First-principles data

Ir3NiRh12 in P4/mmm, no. 123 was studied in r2SCAN, where its Ni 3d electron count per atom (filled states) equals 8.7, its band center ε_3d − EF of occupied Ni states equals -2.11 eV, its Rh 4d electron count per atom (filled states) equals 8.1, its band center ε_4d − EF of occupied Rh states equals -3.21 eV, its Ir 5d electron count per atom (filled states) equals 7.8 and its band center ε_5d − EF of occupied Ir states equals -3.60 eV. Within r2SCAN+rVV10 shifted to the HSE06 gap, phase II phosphorus pentachloride is found to have a refractive index perpendicular to the c axis at 589 nm of 1.84 and an index of refraction for c-polarized light (589 nm) of 1.86. Experiment gives PCl5 (P4/n) a refractive index of 1.674 (tetragonal, single crystal, at 589 nm, in the basal plane) and a refractive index of 1.708 (tetragonal, single crystal, at 589 nm, along c). R-3 ZnPtF6(01-12) on P41212 SiO2(101) was studied in r2SCAN+rVV10 with HSE06 band edges, where its valence band step from SiO2 to ZnPtF6 equals 0.133 eV and its conduction band step from SiO2 to ZnPtF6 equals -3.15 eV. Within r2SCAN, LiMgO4Pt in Imma, no. 74 is found to have a Pt–O nearest-neighbor distance of 1.95 Å, a Li–O nearest-neighbor distance of 1.97 Å and a Mg–O nearest-neighbor distance of 2.05 Å. Sc3MgPd2 in P4/mmm was studied in r2SCAN, where its electronic density of states at the Fermi level N(EF) equals 0.63 per eV per atom. Ag2BaIn10 in Fmmm, no. 69 was studied in r2SCAN, where its compression modulus equals 43 GPa. Within r2SCAN+rVV10 with HSE06 band edges, Bi2O3(11-1) on Ar(111) is found to have a valence band step from Ar to Bi2O3 of 5.36 eV. FeH10C8O12 in P-1, no. 2 was studied in r2SCAN+U+rVV10 (remark: has imaginary modes; without LO-TO splitting), where its ω_max(Γ) equals 3472 cm⁻¹. Within a dielectric-dependent hybrid + spin-orbit coupling, the Ca0.5Pb0.5TiO3/KNbO3 heterojunction, strained to SrTiO3 (001) (remark: this method failed a lab check: barrier for electrons) is found to have a conduction band step from Ca0.5Pb0.5TiO3 to KNbO3 of -0.621 eV. GaAlTeS in P63mc was studied in G0W0 with spin-orbit coupling, where its calculated Eg equals 1.41 eV. Within r2SCAN+DMFT at 600 K, MnGe2Se4 in Pnma (double counting: following, bands: r2scan, kelvin: 600) is found to have a relative DMFT spectral weight of the magnetic ions at the poorer gap edge (taken as 0 for no gap or a gap set by a wide band) of 2 %. Ti6ZnAl in P4/mmm was studied in r2SCAN, where its Ti 3d contribution to N(EF) in states per eV per Ti atom equals 1.01, its Zn 3d contribution to N(EF) in states per eV per Zn atom equals 0.019 and its Al 3p contribution to N(EF) in states per eV per Al atom equals 0.12. Within r2SCAN+U+rVV10, Cl6TiV in P-31m, no. 162 is found to have an electron effective mass along c of 0.65 mₑ. W substituting for Ti in Ti2Pt9In in P4/mmm (1 in 4) was studied in PBEsol, where its ΔE_sub equals 2.87 eV. Within LDA, FeIr2W in P4/mmm, no. 123 is found to have a V/N of 13.3 Å³/atom. Within r2SCAN + spin-orbit coupling, electrons in NaInSi2O6 in C2/c is found to have a peak thermoelectric power factor per relaxation time at 300 K of 2.7 ×10¹⁰ W/(m K² s), a peak thermoelectric power factor per relaxation time at 600 K of 7.6 ×10¹⁰ W/(m K² s) and a peak thermoelectric power factor per relaxation time at 900 K of 14 ×10¹⁰ W/(m K² s). The (01-1) facet of CoMnO12V4 in P1, no. 1 (top layer 2 O, then MnV2O2, from the bulk band edges) was studied in HSE06, where its E_vac − E_CBM equals 5.29 eV. Within r2SCAN+rVV10 with HSE06 band edges, an Al-on-Mg substitution (Al_Mg) in La2MgTe5Zn in Cmc21, no. 36 (at the chemical potential limit most favorable to the defect) (remark: further charges may be stable) is found to have an E_form (EF at midgap) of 0.43 eV. barium platinate (BaPtO3) in P63mc, no. 186 (T = 600 K) was studied in r2SCAN, where its phonon thermal conductivity (κph) equals 4.8 W m-1 K-1, its isotopically pure lattice thermal conductivity equals 4.9 W m-1 K-1, its lattice contribution to the thermal conductivity with 100 nm grains equals 4.3 W m-1 K-1, its lattice component of thermal diffusivity equals 1.9 mm²/s, its ρc_v equals 2.48 MJ/(m³ K) and its heat-capacity-weighted anharmonic linewidth-to-frequency ratio in percent equals 3.3. Within r2SCAN with HSE06 band edges, Lu3Si5/GaN(10-10) (remark: this method failed its lab check) is found to have a ΦBn of 1.44 eV and a ΦBp of 1.71 eV. Within r2SCAN, NbPRu in Pnma, no. 62 is found to have an electric field gradient Vzz at Nb of -5.90 ×10²¹ V/m², an asymmetry parameter of the electric field gradient at Nb of 0.20, a magnitude of CQ(Nb) of 45.7 MHz, a highest NQR transition frequency for Nb of 7.59 MHz, an electric field gradient Vzz at Ru of -1.84 ×10²¹ V/m² and an asymmetry parameter of the electric field gradient at Ru of 0.40. Within r2SCAN+rVV10, copper tungsten selenide (Cu2WSe4) in P-42m, no. 111 is found to have a calculated slope of the minimum direct gap vs. ln(V/V0) of 0.38 eV and a K of 23.0 GPa. CsCl-type IrLu was studied in revPBE+D3, where its lattice parameter a equals 3.311 Å. Experiment gives it a = 3.33 Å (CsCl type). K2MgSiO4 in Pca21 (ion: Mn2+) was studied in a hybrid's calculation of manganese's light (HSE06 ΔSCF on r2SCAN+U's structure, scaled to measurement), where its photon energy of Mn(II) emission equals 2.28 eV.